Computed values

Crystal	Space group	Case	Functional	Remark	Result	lab value
(110)-oriented β-PbLi surface	-	7.4 Å thick	DFT-PBEsol	-	surface energy 0.54 J/m2	-
Al2RuTi	F-43m	-	DFT-PBEsol	-	lowest optical phonon at the zone centre (negative if imaginary) 188.3 cm⁻¹	-
γ-lithium phosphate	-	-	DFT-r2SCAN	-	volume 9.8 Å³/atom	volume = 9.93 Å³/atom (diffraction)
beta-mercury sulfide	-	-	DFT-PBEsol	doubtful	mean linear thermal expansion coefficient at 300 K 2.241 10⁻⁶/K	linear thermal expansion coefficient = 7.7 10⁻⁶/K (zincblende, 300 K)
GaRhRuNb	P4mm	-	PET-OMat-S (machine-learned potential)	without LO-TO splitting	top optical phonon 236 cm-1	-
perovskite potassium nickel trifluoride	Pm-3m	start: HSE06	spin-polarised G₀W₀@HSE06	-	margin from the conduction edge up to the lowest empty d level by G0W0 from HSE06 0.00 eV	-
TlAcLa2	P4/mmm	-	PBEsol with the coupling to phonons	-	Sommerfeld coefficient γ 39.19 mJ/(mol K²)	-
U2KO6	P4bm	-	r2SCAN+U	-	density 6.67 g/cm³; energy above competing phases 33 meV/atom	-
La3Au4Si4	Immm	-	DFT-r2SCAN	-	volume 21.6 Å³/atom	-
(001)-oriented rock salt sodium fluoride surface	Fm-3m	6.9 Å thick	DFT-PBEsol	-	surface electron affinity 1.09 eV	-
AlNaSi	P4/nmm	-	r2SCAN+rVV10	-	volume 20.3 Å³/atom	volume = 21.03 Å³/atom (diffraction)
LaBaF5	R3m	-	DFT-r2SCAN	-	net moment 0.00 μB/atom	-